DFT results

alpha-cristobalite SiO2 (space group P41212), under 6 GPa / HSE06@PBE / calculated smallest direct gap: 7.821 eV; vs lab value: SiO2 (P42/mnm) at ambient pressure: optical gap = 8.75 eV (single crystal, 290 K, optical absorption threshold)